Computed values

r2SCAN with independent particles and G0W0's gap gives K4 S1 Se1 (space group P4/mmm, no. 123) (gap: G0W0, wavelength: 589, thickness: 500) a spread of the absorption onset energy E_onset between polarisations of 0.00 eV, an optical absorption coefficient α at 589 nm of 0.00 per μm, an IPA optical dielectric constant of 2.87 and an Abbe value of 21.5.
r2SCAN gives Al2 C1 O1 (space group R-3m, no. 166) a V/N of 9.1 Å3/atom.
optB88-vdW gives O6 Pb2 Sn1 Ti1 (space group Pmm2, no. 25) a CBM effective mass of 0.63 m_0.
r2SCAN gives Cu1 I1 Mn1 Se1 (space group I212121, no. 24) a calculated lowest direct bandgap of 1.78 eV.
r2SCAN gives F4 Li1 Mo1 N2 (space group I-4, no. 82) a crystallographic density D_x of 3.16 g/cm^3, a cohesion energy of 4.57 eV atom⁻¹ and a density of states at the Fermi energy of 0.16 per eV per atom.
r2SCAN+rVV10 predicts that Cd1 Te3 Tl4 (space group Iba2, no. 45) has a crystallographic density D_x of 8.40 g/cm^3.
PBEsol predicts that GeSnSi4N8 (space group Pm) has a hole effective mass (harmonic mean over directions) of 1.418 m_0 and a GeSi5N8–GeSn5N8 mixing energy (Pm endmembers as reference) of 92.03 meV/atom.
PBE gives Ag1 Mo1 (space group Pmma, no. 51) a V/N of 16.5 Å3/atom.
PBEsol gives C54-TiSi2 a Debye temperature Θ_D from the average sound velocity of 735.0 K. Experimentally, it has a Debye temperature of 662 K (single crystal, calorimetric, T^3 term of the specific heat).
r2SCAN predicts that Cu1 O2 Pd1 (space group Pmmm, no. 47) has a bulk modulus B of 174 GPa.
LDA gives 3R-NbSe2 (space group R3m) an electronic DOS in a window of about ±0.2 eV centered on the Fermi energy of 0.853 states/eV per atom and an average Fermi velocity of 2.703 10⁵ m/s.
r2SCAN+rVV10 gives NiAs-type CrSe a magnetic energy difference ΔE = E_other − E_FM (lowest-energy other order) of 18.8 meV per magnetic atom.